Computed values

PBEsol gives Co₂Cu₇ (P3̄1m) a volume of 11 Å³ per atom.

HSE06 predicts that Ga2GeSe (I-42d) has a calculated band gap of 1.2 eV.

Experimentally, VO2 (P21/c) has an electronic permittivity of 12 (295 K, infrared micro-transmission) and a refractive index of 2.76 (at 3400 nm). r²SCAN+U and PBEsol+U gives VO2(M2) (C2/m) (remark: has imaginary modes) an electronic permittivity of 10.6, a refractive index of 3.25, a birefringence of 0.282, a reflectance below the gap of 0.280, an electronic polarisability of 5.39 Å³ per formula unit and a highest polar longitudinal frequency of 786 cm-1.

HSE06 predicts that interstitial H in Ca2ThSi8O20 (I422) has a transition level above valence band (+1/-1) of 4.64 eV and a transition level below conduction band (+1/-1) of 2.15 eV.

r2SCAN gives CsPmSiO₄ (P2₁/m) a distance to the next valence band of 0.00 eV.

r2SCAN gives TiTa₂W₃ (P2/m) a volume of 17 Å³ per atom.

r2SCAN predicts that Sr₅Pd₂Ga (I4/mcm) has a unscreened plasma energy of free electrons of 1.97 eV, a lowest plasmon of 9.26 eV, a plasmonic quality −ε1/ε2 at 633 nm of 0.25, a sunlight absorbed by an opaque piece of 44 %, a daylight through a 10 nm film of 36 % and a width of hyperbolic range of 0.00 eV.

r²SCAN+rVV10 gives the (011) face of Cd₂RuCl₆ (Pnnm) a surface energy of 0.4 J/m².

r2SCAN gives ErCu₂PuO₂S₂ (P4mm) a volume of 15 Å³ per atom.

r2SCAN predicts that ordered AlP₀.₈As₀.₂ (Imm2) (at 8 GPa) has a lowest optical phonon at the zone centre (negative if imaginary) of 89.48 cm⁻¹, a mean lattice thermal conductivity at 300 K of 47.80 W/(m K) and a mean lattice thermal conductivity at 300 K with a single isotope of each element of 47.80 W/(m K).

r2SCAN gives Ba₇Pd(BO₃)₆ (R3̄) a hole Frohlich coupling of 10.1 and a mean longitudinal polar phonon of 44 meV.

r2SCAN predicts that Mg₄Pt₂Zn (R3̄m) has a states at the Fermi level per eV per atom of its element (Pt 5d) of 0.14 and a states at the Fermi level per eV per atom of its element (Zn 3d) of 0.003.

r2SCAN predicts that Y₃MgIr₂PtZn₂ (Amm2) has a field gradient Vzz (Mg) of -0.77 ×10²¹ V/m², a field gradient's asymmetry (Mg) of 0.13, a quadrupole coupling size (Mg) of 3.70 MHz, a highest NQR line (Mg) of 1.11 MHz, a field gradient Vzz (Zn) of -1.88 ×10²¹ V/m² and a field gradient's asymmetry (Zn) of 0.22.

Experiment gives LaMg (Pm-3m) a = 3.965 Å (CsCl type, 298 K). r2SCAN gives B2 LaMg (Pm-3m) a lattice constant a of 3.980 Å.

r²SCAN+D3(BJ) predicts that XeF₃ (P2₁/c) has an electron effective mass of 1.76 electron masses.

CHGNet 0.3.0 (machine-learned potential) predicts that ordered NdRuGe₀.₅Si₀.₅ (P4mm) (at 4 GPa) has a volume of 20 Å³ per atom.

r²SCAN+rVV10 shifted to the HSE06 gap gives KLaS2 (P63/mmc) a refractive index at 589 nm (across c) of 2.28 and a refractive index at 589 nm (along c) of 2.15.

r2SCAN predicts that Pt₉InSn₂ (P4/mmm) has a field gradient Vzz (In) of 0.41 ×10²¹ V/m², a field gradient's asymmetry (In) of 0.00, a quadrupole coupling size (In) of 7.67 MHz, a highest NQR line (In) of 1.28 MHz, a field gradient Vzz (Sn) of -0.14 ×10²¹ V/m² and a field gradient's asymmetry (Sn) of 0.00.

r²SCAN+rVV10 gives ZrCu4In (F-43m) a width of the hyperbolic range of photon energy of 0.00 eV, a chroma C* of 10, a lightness L* of 86.6, a redness a* of -1, a yellowness b* of 10 and a least plasma energy over polarisations of 3.82 eV.

r²SCAN+rVV10 with HSE06 band edges gives the Sn self-interstitial (Snᵢ) in TiSnO₃ (P2₁/m) (in the growth that favours it most) (remark: further charges may be stable) a formation energy with Fermi level at valence band top (charge +2) of 0.27 eV, a formation energy with Fermi level at valence band top (charge +1) of 2.14 eV and a formation energy with Fermi level at valence band top (charge 0) of 4.36 eV.

r2SCAN gives KMg₂Cl₅ (Cmcm) a hole mass (along c) of 0.53 m_e and a hole mass (along a) of 35 m_e.

r²SCAN+rVV10 predicts that C₄₈H₂₆S₂ (C2) has a mean Bader basin volume (C) of 11.5 Å³, a mean Bader basin volume (H) of 6.9 Å³ and a mean Bader basin volume (S) of 24.8 Å³.

r²SCAN+rVV10 gives Rb₃Ce₂ZrS₆ (C2/m) a volume of 28 Å³ per atom.

WC gives Mg₂PbGeAs₄ (I4̄) a lowest optical phonon at the zone centre (negative if imaginary) of 52.15 cm⁻¹.

r2SCAN gives Zr3Al4C6 (R-3m) a plasma frequency of 2.56 eV, a rms Fermi velocity of 4.48 ×10⁵ m/s, a resistivity times mean free path of 38.2 ×10⁻¹⁶ Ω m², a lowest plasma frequency of 0.85 eV, a highest plasma frequency of 3.08 eV and a resistivity times mean free path along best axis of 26.8 ×10⁻¹⁶ Ω m².

HSE06 predicts that K3LiNp2Te6 (C2/m) has a calculated least direct gap of 1.67 eV.

HSE06 + spin-orbit coupling predicts that CdZn₂Te₃ (Cc) has a undoped conductivity over relaxation time (best conducting, 900 K) of 9.2e-05 ×10¹⁸ per Ω m s, a undoped conductivity over relaxation time (second, 900 K) of 9.1e-05 ×10¹⁸ per Ω m s and a undoped conductivity over relaxation time (third, 900 K) of 9e-05 ×10¹⁸ per Ω m s.

r²SCAN+U gives CsCrMoF₆ (C2/c) a magnetic moment of 0.0 μB per atom.

r2SCAN predicts that SrPd₄As₃ (P4/mmm) has an interband ε2 (3 eV) of 8.9 and an interband ε2 (5 eV) of 6.1.

r2SCAN gives Ti₆InSb₂ (P6̄2m) a reflectance (450 nm) of 52 %, a reflectance (550 nm) of 48 %, a reflectance (633 nm) of 50 % and a reflectance (650 nm) of 52 %.

PBEsol gives Sc₃AlN (Cmmm) a lowest optical phonon at the zone centre (negative if imaginary) of 143.2 cm⁻¹, an electron-phonon coupling constant λ of 0.243 and an electrons' mean free path at 300 K of 5.423 nm.

r²SCAN+rVV10 shifted to the HSE06 gap predicts that C12H8CuN4S2 (C2/c) has a refractive index at 589 nm (at 33° from c) of 1.68, a refractive index at 589 nm (along b) of 1.99 and a refractive index at 589 nm (at 36° from a) of 2.12.